Crystal; Space group; Case; Theory; Cell volume per atom [Å3/atom]; observed
Y3Si5ON9; Pbcm, #57; -; r2SCAN; 11.9; volume 11.82 Å³/atom (150 K, diffraction)
Fr3Br2F; Cmcm, #63; -; r²SCAN+rVV10; 41.3; -
HfScIr2; Fm-3m, #225; -; PBEsol; 16.7; -
PdAuGa; P-62m, #189; -; r2SCAN; 15.8; -
BaGa2Sb; P4mm; -; PBEsol; 28.6; -
Rb3RuO3; Cmcm, #63; -; r2SCAN; 22.4; -
NH4SbO2; P2_1/c, #14; -; r²SCAN+rVV10; 9.9; -
Sc2InAlN4; Pm, #6; +1% equibiaxial strain in (010); r2SCAN; 13.7; -
Ti2Ge5C7; R3m, #160; -; PBEsol; 12.2; -
SiSn; P6_3mc, #186; -2% equibiaxial strain in (0001); LDA; 25.9; -
Hf4TiSSe9; P3m1, #156; -; rVV10; 24.8; -
MgZnAl; Imma, #74; -; r2SCAN; 17.3; -